Calculated properties

compound; space group; system; observed; theory; remark; result
InBr; Cmcm; -; band gap 2.13 eV (single crystal, 2 K, wavelength-modulated absorption); HSE06@PBE; -; computed band-gap energy 1.1 eV
3C-carborundum; F4̄3m, #216; -2% strain applied along the [001] axis; -; DFT-PBEsol; -; minimum optical phonon frequency ω_min at the Γ point (imaginary modes negative) 791.8 cm-1
tetragonal Br₃CsRb₂; I4/mmm, #139; -; -; r2SCAN+rVV10; -; "mass per unit volume 3.53 g/cm3; signed distance to the hull of all other phases (positive above) 26 meV/atom; cohesive energy (E_coh) 3.13 eV atom⁻¹"
rhombohedral Ba₂FN; R3̄m, #166; -; -; G₀W₀@r2SCAN (with r2SCAN's spin-orbit coupling added); -; "computed minimum direct band gap (G0W0+SOC) 2.07 eV; computed energy of the minimum direct gap above Eg in G₀W₀ with SO coupling 0.00 eV"
zinc-blende CdSe; F-43m; -; band gap 1.7 eV (zincblende, 300 K); DFT-PBEsol; -; computed band-gap energy 0.5 eV
tetragonal AsCrMn; P4/nmm, #129; -; ordered moment 3.14 μB (Cu2Sb type, for Mn, M(II) site, mainly Mn); DFT-r2SCAN; -; "maximum magnetic moment on an individual atom 4.00 μB; net magnetization 0.00 T; spin polarization ratio at the Fermi energy (absolute value) 0.0 %; energy by which FM order is favored over the best competing order -234 meV per magnetic atom"
delta-lithium metaaluminate; -; -; LiAlO2 (P41212): formation enthalpy -1190 kJ/mol, or -3.08 eV/atom (298 K, Kubaschewski's thermochemical tables); DFT-HSE06; -; heat of formation -2.8 eV atom⁻¹
tetragonal BGeLiO₄; I4̄, #82; -; -; DFT-PBEsol; -; "minimum optical phonon frequency ω_min at the Γ point (imaginary modes negative) 230.9 cm-1; orientation-averaged phonon thermal conductivity at room temperature 19.43 W/m-K; in-plane (⊥ c) lattice thermal conductivity at room temperature 19.65 W/m-K; lattice thermal conductivity parallel to c (300 K) 18.99 W/m-K; orientation-averaged phonon thermal conductivity at room temperature for isotopically pure material 20.19 W/m-K"
tetragonal Ba₂FeO₆Sb; P4/mmm, #123; -; -; DFT-HSE06; -; magnetic moment per atom 0.0 μB per atom
CrBrCl2; C2/m; -; -; r2SCAN+rVV10; -; "mass per unit volume 3.57 g/cm3; signed distance to the hull of all other phases (positive above) 1 meV/atom; cohesive energy (E_coh) 3.38 eV atom⁻¹"
rhombohedral Sr₂NI (strontium nitride iodide); R3̄m, #166; -; -; r2SCAN+rVV10; -; "mass per unit volume 4.94 g/cm3; cohesive energy (E_coh) 3.88 eV atom⁻¹"
monoclinic Li₃NbNi₃O₈; C2/m, #12; -; -; DFT-r2SCAN; -; "mass per unit volume 4.86 g/cm3; signed distance to the hull of all other phases (positive above) 74 meV/atom; cohesive energy (E_coh) 5.04 eV atom⁻¹"
cubic C₄Ti₃V; Pm3̄m, #221; -; -; DFT-r2SCAN; -; magnetic moment per atom 0.0 μB per atom
wurtzite cadmium(II) sulfide; -; -; bulk modulus 59 GPa; Stillinger-Weber (force field); -; bulk modulus B 61 GPa
hexagonal lanthanum oxysulphide; -; P = 16 GPa; -; DFT-PBEsol; -; bulk modulus B 175 GPa
orthorhombic Cs₂P₂S₆; Immm, #71; -; -; G₀W₀@r2SCAN (with r2SCAN's spin-orbit coupling added); -; "computed minimum direct band gap (G0W0+SOC) 3.96 eV; computed energy of the minimum direct gap above Eg in G₀W₀ with SO coupling 0.00 eV"
monoclinic BiSe₃W; P2₁, #4; -; -; DFT-PBE; -; magnetic moment per atom 0.0 μB per atom
2H-AgGaO2; P63/mmc; -; -; PET-OMAD-S (machine-learned potential); -; "elastic tensor component C44 13.88 GPa; ν (Hill average) 0.360"
monoclinic Na₃Ni₄O₁₀; Cm, #8; -; -; DFT-r2SCAN; -; "mass per unit volume 3.01 g/cm3; signed distance to the hull of all other phases (positive above) 90 meV/atom; cohesive energy (E_coh) 4.06 eV atom⁻¹"
rhombohedral CdInNi₃S₂; R3̄m, #166; -; -; DFT-PBEsol; -; heat of formation -0.4 eV atom⁻¹
hexagonal AuTeTl; P6₃/mmc, #194; -; -; r2SCAN+rVV10; -; magnetic moment per atom 0.0 μB per atom
Rb2B2S3O13; C2; -; -; DFT-r2SCAN; -; heat of formation -1.9 eV atom⁻¹
tetragonal Al₃IrNiPt; P4mm, #99; -; -; DFT-PBEsol; -; "electronic DOS in a window of about ±0.2 eV centered on the Fermi energy 0.314 states/eV per atom; G_Hill 75.13 GPa; VRH Young's modulus 200.9 GPa; elastic tensor component C11 287.5 GPa; elastic tensor component C12 151.3 GPa; elastic tensor component C13 186.6 GPa"
trigonal VSe₂ (vanadium(IV) selenide); P3̄m1, #164; freestanding sheet, number of layers: 2; -; PBE+D3(BJ); not the ground state; energy of cleavage 0.6 J/m2
tetragonal AlLa₂NO₃; I4mm, #107; -; -; DFT-HSE06; -; cell volume per atom 13 Å³ per atom
tetragonal MoRu₂; I4/mmm, #139; -; -; r2SCAN+SOC; -; "electronic DOS in a window of about ±0.2 eV centered on the Fermi energy 1.232 states/eV per atom; ⟨vF⟩ 4.370 10⁵ m/s"
tetragonal AuNaO₄Sr₂; P4/mmm, #123; -; -; DFT-r2SCAN; -; "mass per unit volume 6.46 g/cm3; signed distance to the hull of all other phases (positive above) -23 meV/atom; cohesive energy (E_coh) 4.43 eV atom⁻¹"
orthorhombic CaCr₂O₄ (calcium chromite); Cmcm, #63; double counting: following, kelvin: 600; -; PBEsol+DMFT at 600 K; -; "minimum of the magnetic-ion character at the VBM and at the CBM (DMFT, 0 if gapless or if the gap is set by a wide band) 79 %; DMFT average long-lived local moment per Cr atom 2.9 μB"
cubic perovskite cesium strontium bromide; -; -; -; DFT-HSE06; -; computed band-gap energy 5.4 eV
β-brass (CuZn); Pm-3m; -; a = 2.951 Å (CsCl type (B2)), density 8.32 g/cm³ (zhanghengite, calculated from X-ray cell); DFT-PBEsol; -; "cell parameter a 2.906 Å; mass per unit volume 8.722 g/cm3; average nearest-neighbor distance ⟨dNN⟩ 2.517 Å"
cubic Cu₂InNi; F4̄3m, #216; -; -; DFT-PBEsol; -; minimum optical phonon frequency ω_min at the Γ point (imaginary modes negative) 151.7 cm-1
Li4Ni5O10; C2/m; -; -; r2SCAN+U; -; heat of formation -1.4 eV atom⁻¹